orthorhombic C3H9N3O2 [P212121, no. 19] by r2SCAN+rVV10 -> electrons per atom (filled shells, C 2p) 2.3, band centre from the valence band top (filled shells, C 2p) -5.35 eV, electrons per atom (filled shells, H 1s) 0.6, band centre from the valence band top (filled shells, H 1s) -6.17 eV, electrons per atom (filled shells, O 2p) 4.7, band centre from the valence band top (filled shells, O 2p) -2.67 eV
CoSi [C2/m] by r²SCAN -> bulk modulus 214 GPa; vs measured: CoSi (P213): bulk modulus 207 GPa
orthorhombic ZrIrZn [Cmcm, no. 63] by PBEsol -> density 11.58 g/cm³, energy above competing phases -107 meV/atom, states at Fermi level 0.41 per eV per atom
monoclinic Na3YbBr6 [C2, no. 5] by r2SCAN+rVV10 -> magnetic moment 0.0 μB per atom